{"formula": "Al5Mo", "sg": "#182", "case": "In atom occupying a Mo lattice site (In_Mo), 1/8 substitution", "xc": "hybrid DFT (HSE06)", "N(E) within ~0.4 eV of EF [states/eV per atom]": 0.231}
{"formula": "I5K4Rb", "sg": "#139", "xc": "r2SCAN+rVV10 shifted to the HSE06 gap", "long-wavelength index of refraction": 1.72, "optical dielectric constant": 2.95, "index of refraction at 589 nm": 1.76, "Δn (long-wavelength limit)": 0.000, "birefringence Δn at 589 nm": 0.000, "constringence": 27}
{"formula": "Li3YS3", "sg": "R-3", "xc": "DFT (r2SCAN)", "average Bader volume of Li [Å3]": 3.6, "average Bader volume of Y [Å3]": 14.4, "average Bader volume of S [Å3]": 36.4}
{"formula": "Pb2Se3Tl2", "sg": "#12", "xc": "r2SCAN+rVV10", "principal component of the electric field gradient at the thallium site [×10²¹ V/m²]": -8.25, "(Vxx − Vyy)/Vzz at the Tl site": 0.16, "principal component of the electric field gradient at the lead site [×10²¹ V/m²]": -22.4, "(Vxx − Vyy)/Vzz at the Pb site": 0.01}
{"formula": "BiHfPd2", "sg": "#123", "xc": "DFT (r2SCAN)", "unscreened free-carrier plasma energy ħω_p [eV]": 5.05, "smallest eigenvalue of the unscreened plasma frequency tensor [eV]": 3.68, "lowest plasmon excitation energy [eV]": 12.56, "solar energy absorption of an opaque layer [%]": 44, "T_vis of a 10 nm film [%]": 24, "width of the photon-energy range with hyperbolic dispersion [eV]": 0.00}
{"formula": "As2Ga4PSb", "sg": "#111", "xc": "DFT (r2SCAN)", "directionally averaged hole effective mass (harmonic mean) [m_0]": 0.113}
{"formula": "RbGaBP2O8(OH)", "sg": "P21/c", "xc": "DFT (r2SCAN)", "average Rb Bader charge [e]": 0.91, "average Ga Bader charge [e]": 2.13, "average H Bader charge [e]": 0.60, "average B Bader charge [e]": 2.45, "average P Bader charge [e]": 3.90, "average O Bader charge [e]": -1.54}
{"formula": "CdCl8Pb2Sr", "sg": "#10", "xc": "hybrid DFT (HSE06)", "calculated lowest direct bandgap [eV]": 4.32, "calculated band gap including spin-orbit coupling [eV]": 3.77, "calculated minimum direct band gap with spin-orbit coupling [eV]": 3.77}
{"formula": "FHfN", "sg": "#166", "xc": "DFT (r2SCAN)", "Hf 5d electron count per atom (filled states)": 1.8, "centre of gravity of the occupied Hf 5d states with respect to the top of the valence band [eV]": -3.32, "N 2p electron count per atom (filled states)": 4.2, "centre of gravity of the occupied N 2p states with respect to the top of the valence band [eV]": -2.11, "F 2p electron count per atom (filled states)": 5.6, "centre of gravity of the occupied F 2p states with respect to the top of the valence band [eV]": -5.46}
{"formula": "Ba3CeS6Sc", "sg": "#167", "xc": "r2SCAN+rVV10", "average Ba Bader charge [e]": 1.49, "average Ce Bader charge [e]": 1.83, "average Sc Bader charge [e]": 1.85, "average S Bader charge [e]": -1.36}
{"formula": "orthorhombic Sr2Si (010)/triclinic In4Sn3O12 (001) stack", "xc": "r2SCAN+rVV10", "interface separation energy [J m-2]": 2.77, "shortest interatomic distance across the interface [Å]": 1.68}
{"formula": "AgIn2", "sg": "#225", "experiment": "AgIn2 (I4/mcm): volume = 22.17 Å³/atom (diffraction)", "xc": "DFT (r2SCAN)", "V/N [Å³ per atom]": 24.1}
{"formula": "AgCaLaTe3", "sg": "#11", "case": "Zr atom occupying a La lattice site (Zr_La)", "xc": "r2SCAN+rVV10 with HSE06 band edges", "number of unpaired electrons per defect of charge +1": 0.00, "number of unpaired electrons per defect of charge 0": 1}
{"formula": "Ni2P2O7 (nickel pyrophosphate)", "sg": "#12", "case": "(110) face, 14.9 Å thick film", "xc": "MACE-MPA-0 (machine-learned potential)", "remark": "not the ground state", "γ_surf [J m-2]": 0.51}
{"formula": "AlGa7O12", "sg": "#2", "case": "(001) face, O-terminated, with 2 Ga, O and 2 O beneath, from the bulk band edges", "xc": "hybrid DFT (HSE06)", "E_vac − E_CBM [eV]": 3.79}
{"formula": "CoFe5Rh2", "sg": "#139", "xc": "DFT (r2SCAN)", "reflectance at 450 nm [%]": 58, "reflectance at 550 nm [%]": 56, "reflectance at 633 nm [%]": 53, "reflectance at 650 nm [%]": 53}
{"formula": "Au2La6S", "sg": "#14", "xc": "DFT (r2SCAN)", "average La Bader charge [e]": 0.95, "average Au Bader charge [e]": -2.09, "average S Bader charge [e]": -1.53}
{"formula": "O4PdSc2", "sg": "#71", "xc": "DFT (r2SCAN)", "signed distance to the hull of all other phases (positive above) [meV per atom]": 218, "cohesion energy [eV/atom]": 6.06}
{"formula": "NOSe2Tb3", "sg": "#12", "case": "vanadium atom occupying a Tb lattice site, lattice site 4i, frac. coords [0.39, 0, 0.06]", "xc": "r2SCAN with HSE06 band edges", "remark": "further charges may be stable", "N_unpaired (excluding 4f, q = +2)": 0.00, "N_unpaired (excluding 4f, q = +1)": 1, "N_unpaired (excluding 4f, q = 0)": 2}
{"formula": "GeOS2Tl2", "sg": "#2", "xc": "r2SCAN+rVV10", "effective hole mass along a direction tilted 3° from the normal to the b–c plane [m_0]": 0.77, "effective mass of holes at an angle of 5° to [011] [m_0]": 1.2, "effective mass of holes in the [01−1] direction [m_0]": 1.9}
{"formula": "GeIn2MgN4", "sg": "#121", "xc": "DFT (r2SCAN)", "lattice vibrational free energy at 50 K [meV per atom]": 72, "lattice vibrational free energy at 100 K [meV per atom]": 70, "lattice vibrational free energy at 200 K [meV per atom]": 62, "lattice vibrational free energy at 298 K [meV per atom]": 46, "lattice vibrational free energy at 600 K [meV per atom]": -36, "lattice vibrational free energy at 1000 K [meV per atom]": -199}
{"formula": "B2NP", "sg": "#115", "xc": "DFT (r2SCAN)", "effective mass of electrons [m_0]": 0.31}
{"formula": "Ga2Mg3Rh", "sg": "#71", "case": "under uniaxial strain of -2% in the [100] direction", "xc": "DFT (r2SCAN)", "a-axis length [Å]": 3.202, "unit-cell edge length b [Å]": 4.393, "c [Å]": 15.19, "ρ_calc [g/cm3]": 4.898, "avg. NN distance rNN [Å]": 2.646, "minimum distance from Rh to its nearest neighbors [Å]": 2.522}
{"formula": "C2GeSi3", "sg": "#36", "case": "under uniaxial strain of +0.5% in the [100] direction", "xc": "hybrid DFT (HSE06)", "calculated Eg [eV]": 1.80}
{"formula": "Al3HfIr2NiTi2", "sg": "#38", "xc": "DFT (r2SCAN)", "shortest Ni–Al bond length [Å]": 2.40, "shortest Ir–Al bond length [Å]": 2.61, "shortest Ti–Ir bond length [Å]": 2.66, "shortest Hf–Ir bond length [Å]": 2.74}
{"formula": "Au2F8Pd", "sg": "#14", "xc": "DFT (r2SCAN)", "Pd-site μ_spin magnitude (incl. SOC) [μ_B]": 1.37}
{"formula": "luzonite-type Ga3InP4", "case": "P on the Ga site (P_Ga)", "xc": "r2SCAN with HSE06 band edges", "charge-state transition level (+2/+1) referenced to the VBM [eV]": 0.94, "charge-state transition level (+2/+1) under the CBM [eV]": 1.11, "charge-state transition level (+1/0) referenced to the VBM [eV]": 1.20, "charge-state transition level (+1/0) under the CBM [eV]": 0.85, "charge-state transition level (0/−1) referenced to the VBM [eV]": 1.66, "charge-state transition level (0/−1) under the CBM [eV]": 0.38}
{"formula": "As2BaRhRu", "sg": "#119", "xc": "DFT (r2SCAN)", "unscreened free-carrier plasma energy ħω_p [eV]": 3.34, "smallest eigenvalue of the unscreened plasma frequency tensor [eV]": 2.37, "lowest plasmon excitation energy [eV]": 10.61, "solar energy absorption of an opaque layer [%]": 55, "T_vis of a 10 nm film [%]": 33, "width of the photon-energy range with hyperbolic dispersion [eV]": 0.00}
{"formula": "Sr2Zr3O8", "sg": "C2/m", "xc": "r2SCAN shifted to the HSE06 gap", "long-wavelength index of refraction": 1.89, "optical dielectric constant": 3.56, "index of refraction at 589 nm": 1.92, "Δn (long-wavelength limit)": 0.087, "birefringence Δn at 589 nm": 0.093, "constringence": 41}
{"formula": "Al3BaGa2Sr2", "sg": "#194", "xc": "DFT (r2SCAN)", "reflectance at 450 nm [%]": 50, "reflectance at 550 nm [%]": 55, "reflectance at 633 nm [%]": 55, "reflectance at 650 nm [%]": 55}
{"formula": "As2BiSc6Se3", "sg": "#12", "xc": "hybrid DFT (HSE06)", "calculated Eg [eV]": 0.00}
{"formula": "CrP2RbS2Se5", "sg": "#5", "xc": "hybrid DFT (HSE06)", "calculated lowest direct bandgap [eV]": 2.56}